First-principles data

When monoclinic BiSn5Se6 (C2/m) is calculated with r2SCAN+rVV10, the average imaginary part of the interband relative permittivity (800–2500 nm) is 25.

When skutterudite CeRu4Sb12 is calculated with r2SCAN meta-GGA, the log-log slope of magnetic moment versus volume is 0.12 and the incompressibility K is 103 GPa. When CeRu4Sb12 (Im-3) is measured, the bulk modulus is 96.6 GPa (filled skutterudite, single crystal, 4.2 K, ultrasonic phase comparison).

When cubic TiCo (Pm-3m) (under biaxial strain of +2% in the (110) plane) is calculated with MACE-MPA-0 (machine-learned potential), the V/N is 13.5 Å3/atom.

We ran r2SCAN meta-GGA on half-Heusler MgNiSb and found that its n(Ni 3d) per atom summed over filled states is 9.1, its E_F-referenced center of mass of the occupied Ni 3d partial DOS is -1.71 eV, its n(Sb 5s) per atom summed over filled states is 1.7, its E_F-referenced center of mass of the occupied Sb 5s partial DOS is -9.81 eV, its n(Sb 5p) per atom summed over filled states is 4.2 and its E_F-referenced center of mass of the occupied Sb 5p partial DOS is -3.37 eV.

We ran r2SCAN meta-GGA on orthorhombic Lu2ReC2 (Pnma) and found that its V/N is 15.4 Å3/atom.

We ran r2SCAN meta-GGA on HfSiO4 (I41/amd) (-0.5% uniaxial strain along [001]) (remark: doubtful) and found that its CBM effective mass is 3.33 m_0.

We ran r2SCAN meta-GGA on the (11-20) surface of Sc4C2SSe (P-6m2) (8.6 Å film) and found that its specific surface energy is 1.68 J/m².

We ran r2SCAN meta-GGA on tetragonal Ca2Ir3AuGa4 (P-4m2) and found that its average Bader volume per Ca atom is 13.4 Å3, its average Bader volume per Ir atom is 25.7 Å3, its average Bader volume per Au atom is 22.6 Å3 and its average Bader volume per Ga atom is 14.4 Å3.

When tetragonal AgCuCdSiSe4 (I-4) is calculated with r2SCAN meta-GGA, the minimum optical phonon frequency ω_min at the Γ point (imaginary modes negative) is 34.97 1/cm.

We ran r2SCAN+rVV10 shifted to the HSE06 gap on MgGeSe3 (P21/m) and found that its static refractive index n(0) is 2.58, its optical dielectric constant is 6.63, its index of refraction at 589 nm is 2.86, its birefringence Δn at long wavelengths is 0.251, its birefringence at a wavelength of 589 nm is 0.536 and its direct absorption edge (α = 1 μm⁻¹) is 1.51 eV.

We ran r2SCAN+rVV10 on the orthorhombic Sr3GeO (010)/hexagonal cadmium sulfide (11-20) interface and found that its work of interfacial separation is 1.21 J/m², its d_min (film–substrate) is 2.23 Å and its potential step due to the interface dipole is -2.83 eV.

We ran HSE06 hybrid DFT on tetragonal Cu2BeSiS4 (I-4) and found that its calculated lowest direct bandgap is 2.99 eV.

We ran r2SCAN meta-GGA on tetragonal NiPtCu (I4mm) and found that its Im ε_inter at ħω = 0.5 eV is 80, its Im ε_inter at ħω = 0.75 eV is 53, its Im ε_inter at ħω = 1 eV is 46, its Im ε_inter at ħω = 1.25 eV is 35, its Im ε_inter at ħω = 1.5 eV is 27 and its Im ε_inter at ħω = 2 eV is 22.

When the Au(Cu) defect (11-fold site) in triclinic BaCu8P4 (P-1) (substitution level 1/16) is calculated with HSE06 hybrid DFT, the substitutional energy is 0.57 eV.

We ran HSE06 hybrid DFT on triclinic SrSn3Nb8O24 (P1) and found that its calculated band-gap energy (incl. SOC) is 2.78 eV.

We ran r2SCAN+rVV10 on rhombohedral La2Ge2Te (R-3m) and found that its spectral width of the hyperbolic regime is 0.00 eV and its average imaginary part of the interband relative permittivity (800–2500 nm) is 25.

We ran r2SCAN+rVV10 shifted to the HSE06 gap on trigonal Cs3BaMg2Br9 (P-3m1) and found that its direct absorption edge (α = 1 μm⁻¹) is 5.25 eV, its calculated excess of the optical onset over the energy gap is 0.35 eV, its direct absorption edge (α = 10 μm⁻¹) is 6.03 eV, its absorption coefficient at 589 nm from direct transitions is 0.00 per μm and its ideal solar cell efficiency for a 0.5 μm thick absorber with direct absorption only is 0.0 %.

When PbHgSTe (Cm) is calculated with r2SCAN0 (remark: doubtful), the calculated smallest direct gap is 2.000 eV.

We ran r2SCAN meta-GGA on cubic CaAg3Pd4O12 (Im-3) and found that its formation enthalpy is -0.67 eV atom⁻¹.

When monoclinic FrRb2HgF6 (P2_1/c) is calculated with r2SCAN meta-GGA, the convex hull distance ΔE_hull is 24 meV atom⁻¹, the ρ is 5.30 g cm⁻³ and the DFT+SOC formation energy is -2.296 eV atom⁻¹.

We ran HSE06 hybrid DFT on the Sn(Ge)^× defect (site 1 of 2) in tetragonal La8Ge5Sn (I-4) (periodic cell with 28 atoms) and found that its DOS near E_F (about ±0.4 eV) is 0.313 states/eV per atom.

When tetragonal CaN4 (I4_1/amd) is calculated with r2SCAN+rVV10, the V/N is 14.9 Å3/atom.

When monoclinic Ba3Sb2O6 (C2/m) is calculated with r2SCAN meta-GGA, the n(O 2p) per atom summed over filled states is 5.1 and the centre of gravity of the occupied O 2p states with respect to the top of the valence band is -3.75 eV.

When monoclinic C5H4F2OS2 (C2/c) (under biaxial strain of +1% in the (100) plane) is calculated with HSE06+D3, the calculated smallest direct gap is 4.546 eV.

When monoclinic Y4SiTe2S (P2/m) is calculated with r2SCAN+rVV10, the Im ε_inter at ħω = 0.5 eV is 16, the Im ε_inter at ħω = 0.75 eV is 7.3, the Im ε_inter at ħω = 1 eV is 3.8, the Im ε_inter at ħω = 1.25 eV is 4.0, the Im ε_inter at ħω = 1.5 eV is 9.4 and the Im ε_inter at ħω = 2 eV is 8.6.

When monoclinic GeSi7 (Cm) (cell parameters taken from SnSi7) is calculated with HLE17, the calculated smallest direct gap is 1.645 eV.

When tetragonal MgZnCuInS4 (I-4) is calculated with DFT-LDA, the calculated E_g is 1.03 eV.

When tetragonal NdIrSi3 (I4mm) is calculated with r2SCAN+SOC (remark: The undoped crystal's own electrons and holes change the coefficient by 10 μV/K or more up to 10²¹ per cm³ at 300 K, up to 10²¹ at 600 K and up to 10²¹ at 900 K, and the second set's often at heavier doping and lower temperature too. Those values hang on the overlap, and on giving electrons and holes the same relaxation time. In the DFT code and without spin-orbit coupling, HSE06 gives these bands no gap), the thermopower S (undoped, a direction, 300 K) is 1 uV/K, the thermopower S (undoped, a direction, 600 K) is 2 uV/K, the thermopower S (undoped, a direction, 900 K) is 2 uV/K, the intrinsic Seebeck coefficient along the c axis at 300 K is 3 uV/K, the intrinsic Seebeck coefficient along the c axis at 600 K is 7 uV/K and the intrinsic Seebeck coefficient along the c axis at 900 K is 13 uV/K.

When rhombohedral Sc3InS6 (R3) is calculated with r2SCAN meta-GGA, the κ_L along a at 300 K (BTE, r2SCAN) is 2.75 W/m·K, the b-axis lattice thermal conductivity at 300 K from the Boltzmann transport equation with r2SCAN is 2.75 W/m·K, the c-axis κ_lat at 300 K from first-principles Boltzmann transport (r²SCAN) is 3.14 W/m·K, the r2SCAN BTE mean free path Λ_50 at 50% thermal conductivity accumulation at 300 K is 47.9 nm, the directionally averaged lattice thermal conductivity κ_l at 300 K for a monoisotopic composition (Peierls–Boltzmann equation, r2SCAN) is 2.88 W/m·K and the r2SCAN BTE 4ph share of heat-carrying phonon scattering at T = 300 K is 6.0 %.

When HfOsGe (P-62m) is calculated with r2SCAN meta-GGA, the ρ is 15.02 g cm⁻³, the decomposition energy ΔE_d (compound minus competing phases) is 27 meV atom⁻¹, the cohesion energy is 6.77 eV atom⁻¹ and the total density of states (TDOS) at E_F is 0.39 per eV per atom.

We ran r2SCAN meta-GGA on monoclinic Y3Ga4Si2 (C2/m) and found that its unscreened Drude plasma energy is 3.88 eV, its minimum unscreened ħω_p over polarizations is 3.31 eV, its lowest plasmon frequency is 14.78 eV, its percentage of solar radiation absorbed by an opaque slab is 46 %, its visible transmittance T_vis at a film thickness of 10 nm is 18 % and its spectral width of the hyperbolic regime is 0.00 eV.

When the Mg(Ga) defect in cubic In7GaP8 (F-43m) is calculated with HSE06 hybrid DFT, the (0/−1) level relative to the valence band maximum is 0.05 eV and the (0/−1) level's depth below the conduction band minimum is 1.36 eV.